Zr4Ga2CN (P-3m1); SCAN+rVV10 (remark: doubtful: it includes the strain energy of another functional's geometry); E_form: -1.11 eV/atom
CsCuScCl5 (C2/c); r2SCAN+rVV10; electron effective mass along a direction 4° from [001]: 0.88 m0; b-axis electron effective mass: 4.5 m0; electron eff. mass (4° off the (100) normal): 5.4 m0
La3CuAl3Ge2 (P-62m); DFT-r2SCAN; aluminum 3p occupation number per atom: 2.1; centre of gravity of the occupied Al 3p states with respect to the Fermi energy: -2.79 eV; germanium 4s occupation number per atom: 1.3; centre of gravity of the occupied Ge 4s states with respect to the Fermi energy: -8.26 eV; germanium 4p occupation number per atom: 2.8; centre of gravity of the occupied Ge 4p states with respect to the Fermi energy: -2.19 eV
Ta3W (P4/mmm); DFT-r2SCAN; SC gap: 0.61 meV; spread in the pairing gap Δ: 39 %; London penetration depth λ_L: 31 nm; SC coherence length (ξ): 140 nm; renormalized Sommerfeld coefficient γ_0(1 + λ_ep): 16 mJ/(K² mol of formula units); N_↑(E_F) + N_↓(E_F): 0.99 per eV per atom
Cu2MgSiTe4 (I-42m); r2SCAN+rVV10 and r2SCAN; phonon frequency ω of the mode with the highest Raman intensity: 150 cm-1; percent area of the most intense Raman band: 56; scattering efficiency of the strongest Raman-active phonon: 17000 ×10⁻⁹ per cm per sr; Raman efficiency (total): 30000 ×10⁻⁹ per cm per sr; average electronic dielectric constant: 9.25
BaSrLaNbO6 (P222); DFT-r2SCAN (remark: has imaginary modes); most negative phonon frequency: -87 cm-1; high-frequency edge of the phonon DOS: 765 cm-1
In3B2P2As3 (R3m); MACE-MPA-0 (machine-learned potential); lowest optical phonon frequency at Γ (imaginary shown as negative): 29.40 cm-1
La2TiPd3Ge4 (P-4m2); DFT-r2SCAN; magnitude of the Ti quadrupole coupling constant: 1.28 MHz; highest Ti NQR frequency: 0.275 MHz
La5InS8 (I-4); DFT-HSE06; optical permittivity ε_opt: 7.70; optical index n: 2.77; birefringence: 0.037; normal-incidence reflectance below the band gap: 0.221; electronic polarizability: 56.6 Å³ per formula unit
Pd7Al2Sn (I4/mmm); DFT-r2SCAN; real dielectric function ε_1(633 nm): -6.2; dielectric loss factor ε″ at 633 nm wavelength: 16
natroxalate (sodium oxalate); r2SCAN shifted to the HSE06 gap; refractive index at 589 nm in a direction 19° from the a axis: 1.44; refractive index at 21° from [001] at a wavelength of 589 nm: 1.56; refractive index at 589 nm for light polarized along b: 1.70; vs measured: refractive index 1.592 (at 589 nm, greatest principal value)
BaSnS2 (Pmn2_1); r2SCAN+rVV10; conduction-band effective mass along c: 0.25 m0; electron effective mass along the a axis: 0.27 m0; b-axis electron effective mass: 8.5 m0
LaYNiIr (Amm2); DFT-r2SCAN; average Bader volume per La atom: 22.6 Å³; average Bader volume per Y atom: 16.1 Å³; average Bader volume per Ni atom: 20.8 Å³; average Bader volume per Ir atom: 28.8 Å³
La8Ir3Au3N (R-3m); DFT-r2SCAN; density of electronic states at ε_F: 0.53 per eV per atom
Cs2S6O19 (P-1); r2SCAN+rVV10; bulk modulus: 15 GPa
BaAg2Al2 (P4/nmm); DFT-r2SCAN; absorption cross section per unit volume of a small sphere in water from 400 to 700 nm: 29 μm²/μm³; absorption cross section per unit volume of a small sphere in water from 700 to 1350 nm: 4.7 μm²/μm³
sodium dipotassium citrate (C6H5K2NaO7) (P-1); r2SCAN+rVV10; electric field gradient V_zz at Na: -0.39 ×10²¹ V/m²; electric field gradient asymmetry η at the sodium nucleus: 0.82; magnitude of the Na quadrupole coupling constant: 0.980 MHz; highest Na NQR frequency: 0.542 MHz
Mg3(BO3)F3 (P63/m), F on O's site; r2SCAN with HSE06 band edges; (+/−) defect level above the top of the valence band: 5.28 eV; (+/−) defect level below the bottom of the conduction band: 2.31 eV
Ca2IrZn3Ge4 (P-4m2); DFT-r2SCAN; CIE 1976 lightness: 77; redness (a*): 6; colour coordinate b*: -1; C*_ab: 6
MgNi3O7 (P6_3); DFT-r2SCAN; rigidity modulus: 44 GPa; Young's modulus of elasticity: 118 GPa
F-43m GaAs(100) on Fd-3m C(100); r2SCAN+rVV10; shortest distance across the interface: 1.99 angstrom
zinc orthoborate (Zn3(BO3)2) (P-1); DFT-r2SCAN; zinc 3d occupation number per atom: 9.9; DOS-weighted average of E − E_VBM over occupied Zn 3d states: -4.24 eV; boron 2p occupation number per atom: 1.0; DOS-weighted average of E − E_VBM over occupied B 2p states: -4.81 eV; oxygen 2p occupation number per atom: 5.2; DOS-weighted average of E − E_VBM over occupied O 2p states: -3.29 eV
a-Si15Sb30Se55; r2SCAN+rVV10 (remark: a learned potential made the glass); density: 4.50 g/cc
L12 Fe3Pt, Zn dopant on a Pt site (Zn_Pt), doped with 25% zinc; PBEsol+SOC; electronic DOS in a window of about ±0.4 eV centered on the Fermi energy: 1.198 states/eV per atom; total spin magnetic moment of the cell: 30.95 μB; maximum local spin moment: 2.497 μB; maximum magnitude of the site-projected orbital moment: 0.074 μB